Calculated properties

tetragonal RuNaO$_4$ in No. 88 was studied in r2SCAN+rVV10, where its volume equals 13.0 Å³/atom.
A freestanding sheet of monoclinic VMoS$_3$Te in No. 6 (2 layers) was studied in PBE+D3(BJ), where its cleavage energy equals 0.65 J/m2.
Within r2SCAN+rVV10, orthorhombic ZnYNaSe$_3$ in No. 63 is found to have a volume of 24.5 Å³/atom.
Mg2BeN2 in P21/c was studied in r2SCAN, where its magnetic moment equals 0.00 μB/atom.
Within PBEsol, wurtzite GaN in P63mc (-2.25% biaxial strain in the (0001) plane) is found to have a shear modulus (Hill average) of 107.9 GPa, a Young's modulus (Hill average) of 277.9 GPa, an elastic constant C11 of 381.7 GPa, an elastic constant C12 of 163.7 GPa and an elastic constant C13 of 110.2 GPa. When unstrained GaN (P63mc) is measured, the Young's modulus is 308 GPa (single crystal), the C11 is 390 GPa (298 K) and the C13 is 106 GPa (single crystal, 300 K). When unstrained GaN (wurtzite, P63mc) is measured, the shear modulus is 121 GPa (single crystal, indentation) and the C12 is 141 GPa (300 K).
Within PBEsol, fully quasi-harmonic, NbW3 in P4/mmm is found to have a mean linear thermal expansion at 300 K in the full quasi-harmonic approximation by PBEsol of 4.7 10⁻⁶/K.
Within PET-OMat, Reuss's bound at 300 K, on a structure that the potential relaxed and DFT didn't, monoclinic Re$_2$Tb$_2$C$_3$ in No. 12 is found to have a Reuss bulk modulus at 300 K by a learned potential of 153 GPa.
Within r2SCAN with spin-orbit coupling in second variation, hexagonal BiMn$_2$Sb in No. 187 is found to have an anisotropy constant K in r2SCAN of 2.47 MJ/m³, an anisotropy energy per magnetic atom in r2SCAN of 0.710 meV and an orbital moment of the most magnetic atom in r2SCAN of 0.042 μB.
trigonal MoVCSi in No. 156 was studied in MACE-MPA-0 (machine-learned potential) (remark: without LO-TO splitting), where its highest zone-center phonon equals 555 cm-1.
Within r2SCAN+U, FeAlO2 in R-3m is found to have a shear modulus of 103 GPa and a Young's modulus of 260 GPa.
CsW2S4 in P-1 (no spin) was studied in r2SCAN+rVV10, where its density equals 6.52 g/cm³ and its cohesive energy equals 5.27 eV/atom.
Within r2SCAN, orthorhombic GaLiTeCl$_2$ in No. 31 is found to have a Fröhlich coupling α of the electrons of 2.18, a binding of the electrons' large polaron of 55.9 meV, an electronic permittivity behind the polarons of 4.22 and a static permittivity behind the polarons of 7.6.
orthorhombic MgCuRb$_2$F$_6$ in No. 47 was studied in r2SCAN, where its formation energy equals -2.94 eV/atom.
Within r2SCAN+U, rhombohedral Mo$_3$YO$_6$ in No. 146 is found to have an energy above competing phases of 46 meV/atom.
Within r2SCAN+rVV10, half-Heusler BiCoZr is found to have a density of 10.20 g/cm³, an energy above competing phases of -93 meV/atom and a cohesive energy of 4.94 eV/atom.
cubic LaSr$_3$ in No. 221 was studied in LDA (remark: doubtful: the cell and its end members may not have kept one structure), where its energy of mixing from Sr and La in the Fm-3m structure equals 177.2 meV/atom.
triclinic BaSbO$_5$H$_3$ in No. 1 was studied in r2SCAN+rVV10, where its density equals 5.32 g/cm³ and its cohesive energy equals 4.38 eV/atom.
hexagonal Mo$_7$Rb$_3$S$_{14}$F$_3$ in No. 174 was studied in r2SCAN+rVV10, where its formation energy equals -1.33 eV/atom.
tetragonal GaMoGe in No. 107 was studied in r2SCAN, where its formation energy equals -0.04 eV/atom.
Within LDA, tetragonal Sn$_2$GeSi in No. 115 (+1% uniaxial strain along [001]) is found to have an energy relative to the unstrained cell of 0.638 meV/atom and a uniaxial stress, positive in tension of 0.779 GPa.
Within DD-r2SCANH with spin-orbit coupling, Li3GaAl2O6 in C2/m is found to have an excess of the least direct gap over the band gap by DD-r2SCANH of 0.26 eV.
Within r2SCAN, rhombohedral Th$_3$P$_2$N$_2$ in No. 166 is found to have a mean lattice thermal conductivity with one isotope of each element at 300 K by the Boltzmann equation in r2SCAN of 12.26 W/(m K) and a share of the heat-carrying phonons' scattering that is by four-phonon collisions at 300 K by the Boltzmann equation in r2SCAN of 5 %.
cubic AlCu$_2$Ni in No. 216 was studied in PBEsol, where its formation energy equals -0.28 eV/atom.
Within GFN1-xTB (tight binding), HfTi3O8 in C222 (-1.2% uniaxial strain along [010]) (remark: doubtful) is found to have a hole mass (harmonic mean over directions) of 3.567 m_e.
monoclinic FeNiLi$_2$O$_4$ in No. 4 was studied in r2SCAN, where its density equals 3.72 g/cm³, its energy above competing phases equals 73 meV/atom and its cohesive energy equals 4.65 eV/atom.
tetragonal BeH$_2$ in No. 136 was studied in GW (G₀W₀@PBE), where its computed band gap equals 4.96 eV.
Ga4As3Sb in P3m1 was studied in PET-OMAD-S (machine-learned potential), where its volume equals 24.1 Å³/atom.
FrLaO2 in I-42d was studied in HSE06, where its computed band gap equals 3.40 eV.
Within r2SCAN, tetragonal NiSrSi$_3$ in No. 107 is found to have a formation energy of -0.45 eV/atom.
Within r2SCAN, NaZnSb in P4/nmm is found to have a density of 4.80 g/cm³, an energy above competing phases of 9 meV/atom and a cohesive energy of 2.11 eV/atom.
Within PBE, Nb in Im-3m is found to have a computed band gap of 0.00 eV. As measured, Nb (Im-3m) has a band gap of 0 eV (a metal, no gap).
Within r2SCAN, Dy₃AgGeS₇ in P6₃ is found to have a formation energy of -1.62 eV/atom.